Computed values

## YZrNbN₃ (P2₁/m, No. 11)
r2SCAN results
calculated bandgap: 0.00 eV

## Sr₂ZnPdO₅ (Cmc2₁, No. 36), Pd on the Zn site (PdZn), in equilibrium with the phases into which the crystal would decompose
r2SCAN with HSE06 band edges results
formation energy E_f of the defect with charge +1 for a Fermi level at the top of the valence band: 0.34 eV
formation energy E_f of the defect with charge 0 for a Fermi level at the top of the valence band: 1.87 eV

## Ca₂SrO₃ (P-3m1, No. 164)
LDA results
softest optical mode frequency at q = 0 (negative if unstable): 124.6 cm^-1

## dimercury sulfate (Hg₂SO₄) (P2/c, No. 13)
r2SCAN+rVV10 results
B/G: 3.00
longitudinal elastic wave velocity (v_l): 3.13 km s⁻¹
shear wave velocity: 1.50 km s⁻¹
Debye-averaged speed of sound: 1.69 km s⁻¹
T_D: 198 K
minimum lattice thermal conductivity: 0.53 W/m-K

## Sr₂RuNbO₆ (P4/mmm, No. 123)
r2SCAN results
T_MF: 682 K
Θ_CW: 680 K

## Ti5O9 (P-1)
r2SCAN+U results
V/N: 10.7 A^3/atom
experimental value: volume 10.61 Å³/atom (diffraction)

## Au₂Pb₅ (R-3m, No. 166), at 1 GPa
PBEsol results
calculated bandgap: 0.00 eV

## LiCa₃OsO₆ (R-3c, No. 167)
r2SCAN results
root-mean-square displacement of oxygen along the c axis at 298 K: 0.090 Å
u_rms,⊥c(O, 298 K): 0.093 Å

## LaIr₄Zn (P-6m2, No. 187)
r2SCAN results
La 5d electron count per atom (filled states): 2.3
centre of gravity of the occupied La 5d states with respect to the Fermi energy: -3.04 eV
La 4f electron count per atom (filled states): 0.2
centre of gravity of the occupied La 4f states with respect to the Fermi energy: -1.85 eV
Ir 5d electron count per atom (filled states): 8.0
centre of gravity of the occupied Ir 5d states with respect to the Fermi energy: -3.02 eV

## potassium tetrachloroborate (KBCl₄) (P2₁/m, No. 11)
r2SCAN+rVV10 results
energy offset between the first and second valence bands: 0.00 eV

## CaPt4Sb2 (P42/mnm)
r2SCAN results
optical dielectric constant (real part, 633 nm): -1.0
ε_2 at 633 nm: 15

## Ba₂PCl (0001)/hexagonal MoTe₂ (0001)
r2SCAN+rVV10 with HSE06 band edges results
VBO (film − the substrate): 0.582 eV
CBO (film − the substrate): 1.19 eV

## Ba4VN4 (P-1), holes
r2SCAN with spin–orbit coupling results
remark: The undoped crystal's own electrons and holes change the coefficient by 10 μV/K or more up to 10¹⁹ per cm³ at 300 K, up to 10²⁰ at 600 K and up to 10²⁰ at 900 K, and the second set's often at heavier doping and lower temperature too. Those values, of which some even have their sign reversed, hang on the gap, and on giving electrons and holes the same relaxation time. r2SCAN usually makes a gap too narrow. HSE06 gives these bands a gap of 0.36 eV
(PF/τ)_max (300 K): 8.7 ×10¹⁰ W/(m K² s)
(PF/τ)_max (600 K): 13 ×10¹⁰ W/(m K² s)
(PF/τ)_max (900 K): 8.9 ×10¹⁰ W/(m K² s)

## InAs₂Se₆ (C2/c, No. 15), (1 1 -1) slab, top layer Se, then Se and AsSe₂
r2SCAN+rVV10 results
azimuthally averaged tensile surface stress: 0.1 N/m

## AgHgNiF₆ (C2/c, No. 15)
r2SCAN+U results
principal EFG component V_zz at the Ag site: -14.3 ×10²¹ V/m²
principal EFG component V_zz at the Ni site: 0.62 ×10²¹ V/m²
nickel electric field gradient (EFG) asymmetry parameter: 0.73
Ni NQCC (absolute value): 2.44 MHz
frequency of the uppermost Ni NQR line: 1.32 MHz

## PdIrF₆ (R-3, No. 148)
r2SCAN results
energy above the convex hull: 0.0 meV atom⁻¹
atomisation energy per atom: 3.65 eV/atom
ρ: 6.50 g/cm³
ΔH_f (incl. SOC): -1.614 eV/atom

## vanadium dibromide (VBr₂) (P-3m1, No. 164)
r2SCAN+U+rVV10 results
Br NQCC (absolute value): 21.9 MHz
frequency of the uppermost Br NQR line: 11.1 MHz

## sodium hydroselenide (NaHSe) (P4/nmm, No. 129), on the lattice of NaHS
BEEF-vdW results
remark: doubtful: it relaxed to a cell whose proportions differ from the given one's by over 8%
calculated bandgap: 2.45 eV

## TaRuCoAl₉ (R3, No. 146)
PET-OMat-S (machine-learned potential) results
V/N: 15.1 A^3/atom

## Sr₃Ta₂O₂N₄ (I4/mmm, No. 139)
r2SCAN results
position of the reflectivity dip: 600 nm
reflectance at the dip minimum: 23 %

## Co₆BSn₂ (Fm-3m, No. 225)
PBEsol results
bulk modulus B_0: 201 GPa

## iron pernitride (FeN₂) (Pnnm, No. 58)
r2SCAN results
Fe 3d electron count per atom (filled states): 6.2
centre of gravity of the occupied Fe 3d states with respect to the Fermi energy: -3.02 eV
N 2p electron count per atom (filled states): 3.5
centre of gravity of the occupied N 2p states with respect to the Fermi energy: -5.67 eV

## Ga₅As₃S₃ (Pmm2, No. 25)
HSE06 with spin–orbit coupling results
intrinsic S at 900 K: -172 uV/K

## RbGdBeF6 (P21/m)
r2SCAN results
magnetic moment per atom: 0.78 μB/atom

## rock-salt stannous sulfide (Fm-3m, No. 225), at 4.5 GPa
MACE-MPA-0 (machine-learned potential) results
V/N: 23.5 A^3/atom
experimental value: SnS (Fm-3m) at ambient pressure: volume 24.39 Å³/atom (diffraction)

## MnCl₂·H₂O (Pnma, No. 62)
r2SCAN+U+rVV10 results
magnetic moment per atom: 0.00 μB/atom

## SrPd(PO₄)₂ (P-3, No. 147)
r2SCAN results
principal EFG component V_zz at the Sr site: 3.65 ×10²¹ V/m²
strontium electric field gradient (EFG) asymmetry parameter: 0.00
Sr NQCC (absolute value): 26.9 MHz
frequency of the uppermost Sr NQR line: 4.49 MHz
principal EFG component V_zz at the P site: -2.24 ×10²¹ V/m²
phosphorus electric field gradient (EFG) asymmetry parameter: 0.00

## cubic elpasolite Cs₂KInCl₆
HSE06 results
calculated bandgap: 5.18 eV

## TiCu4 (Pnma), (100) surface, 8.9 Å film
LDA results
electronic DOS in a window of about ±0.4 eV centered on the Fermi energy: 0.606 states/eV per atom

## amorphous Si65Ca24Al11 oxynitride with 37% N
r2SCAN+rVV10 results
remark: a learned potential made the glass
mass density: 2.87 g/cm³

## MgAu (100)/AgTcO₄ (001) stack
r2SCAN+rVV10 with HSE06 band edges results
remark: this method failed a lab check: a barrier's change between two metals on one substrate
electron injection barrier: 0.20 eV
hole injection barrier: 2.32 eV

## SrAl₂As₂ (R-3m, No. 166), at 600 K
r2SCAN+rVV10 results
phonon thermal conductivity along the a axis: 6.1 W/m-K
phonon thermal conductivity along b: 6.1 W/m-K
lattice part of the thermal conductivity along c: 4.9 W/m-K